Simulation summary

- AgPdRhO$_4$ (silver palladium rhodium oxide) [Imma]: DFT-r2SCAN theoretical smallest direct gap 0.34 eV
- La4C9 [I-43d]: DFT-HSE06 theoretical smallest direct gap 1.24 eV
- BeB$_6$C [C2/m]: DFT-HSE06 theoretical smallest direct gap 1.41 eV
- Mn$_7$SiO$_{12}$ [I4$_1$/acd]: DFT-HSE06 theoretical smallest direct gap 1.63 eV
- CaAl$_2$SiO$_6$ [Cc]: GW (G0W0 from r2SCAN) theoretical smallest direct gap 8.17 eV, Z$_{VBM}$ 0.80, Z$_{CBM}$ 0.86
- PuP$_4$O$_{12}$ [P-1]: DFT-HSE06 theoretical smallest direct gap 3.34 eV
- RbCrGeS$_3$ [P2$_1$/m]: DFT-HSE06 theoretical smallest direct gap 1.56 eV
- Tl$_2$Co$_3$F$_8$ (thallium cobalt fluoride) [C2/m]: DFT-HSE06 theoretical smallest direct gap 4.38 eV, theoretical band-gap energy (incl. SOC) 4.07 eV
- lithium aluminum selenide [Pna2<sub>1</sub>]: DFT-HSE06 theoretical smallest direct gap 4.22 eV, theoretical band-gap energy (incl. SOC) 4.10 eV [observed: band gap = 3.6 eV (powder, optical band gap)]
- C14H10O2N2Cl2 [P-1]: DFT-HSE06 theoretical smallest direct gap 4.20 eV, theoretical band-gap energy (incl. SOC) 3.99 eV
- Ag$_2$Se (silver selenide) [Pnma]: DFT-HSE06 theoretical smallest direct gap 0.35 eV, theoretical band-gap energy (incl. SOC) 0.27 eV, theoretical direct band gap with SOC 0.33 eV [observed: Ag2Se (P212121): band gap = 0.2 eV (polycrystal), band gap = 0.07 eV (approximate)]
- ZnIn$_2$SnP$_4$ (zinc indium tin phosphide) [I-42m]: DFT-HSE06 theoretical smallest direct gap 1.46 eV
- Na2BeSiSe4 [I-4]: DFT-r2SCAN theoretical smallest direct gap 3.35 eV
- ZnMnF4 [Pnc2]: DFT-HSE06 theoretical smallest direct gap 4.61 eV
- CsNaSiS$_3$ [P-1]: DFT-HSE06 theoretical smallest direct gap 4.33 eV, theoretical band-gap energy (incl. SOC) 4.21 eV
- RbAg2AsCl8 [P-1]: DFT-HSE06 theoretical smallest direct gap 0.37 eV, theoretical band-gap energy (incl. SOC) 0.16 eV, theoretical direct band gap with SOC 0.37 eV
- C18H15AgN4O4 [P-1]: r2SCAN+rVV10 theoretical smallest direct gap 3.32 eV
- YTa$_3$N$_6$ (yttrium tantalum nitride) [P2$_1$/m]: DFT-HSE06 theoretical smallest direct gap 1.30 eV, theoretical band-gap energy (incl. SOC) 1.29 eV, theoretical direct band gap with SOC 1.29 eV
- PdAlCrO$_6$ (palladium aluminum chromium oxide) [P4$_2$nm]: DFT-HSE06 theoretical smallest direct gap 0.90 eV
- ordered Zr$_{0.5}$Ti$_{0.5}$Br$_3$ [P-1]: DFT-HSE06 theoretical smallest direct gap 1.58 eV
- C$_6$H$_8$N$_2$O$_6$ [P-1]: DFT-HSE06 theoretical smallest direct gap 4.27 eV, theoretical band-gap energy (incl. SOC) 4.22 eV
- Sr$_4$HfO$_6$ (strontium hafnium oxide) [R-3c]: GW (G0W0 from r2SCAN) theoretical smallest direct gap 6.00 eV, Z$_{VBM}$ 0.77, Z$_{CBM}$ 0.84, theoretical band-gap energy (incl. SOC) 5.95 eV, theoretical direct band gap with SOC 5.95 eV
- Li$_2$GeO$_3$ [Cmc2$_1$]: revPBE+D3 theoretical smallest direct gap 3.87 eV [observed: optical gap = 6.0 eV]
- MgNi2AsO6 [P1]: r2SCAN+U theoretical smallest direct gap 0.84 eV
- BaAg$_2$SiTe$_2$S$_2$ [C2]: r2SCAN+rVV10 theoretical smallest direct gap 1.00 eV, theoretical band-gap energy (incl. SOC) 0.99 eV
- Li$_5$SiP$_3$ [Cc]: DFT-HSE06 theoretical smallest direct gap 2.03 eV, theoretical band-gap energy (incl. SOC) 2.01 eV
- PdTi$_2$S$_6$ (palladium titanium sulfide) [P-1]: DFT-HSE06 theoretical smallest direct gap 1.27 eV, theoretical band-gap energy (incl. SOC) 1.10 eV
- LiSrAs (lithium strontium arsenide) [Pnma]: DFT-HSE06 theoretical smallest direct gap 1.72 eV, theoretical band-gap energy (incl. SOC) 1.66 eV
- Pu2N2F [C2/m]: DFT-HSE06 theoretical smallest direct gap 0.46 eV
- SrAu$_2$P$_4$ (strontium gold phosphide) [Fddd]: DFT-HSE06 theoretical smallest direct gap 0.91 eV, theoretical band-gap energy (incl. SOC) 0.45 eV, theoretical direct band gap with SOC 0.96 eV
- Lu(OH)$_3$ [R-3]: DFT-r2SCAN theoretical smallest direct gap 5.14 eV
- Na$_2$TiTe$_3$O$_{12}$ [C2/m]: DFT-r2SCAN theoretical smallest direct gap 2.65 eV, theoretical band-gap energy (incl. SOC) 2.24 eV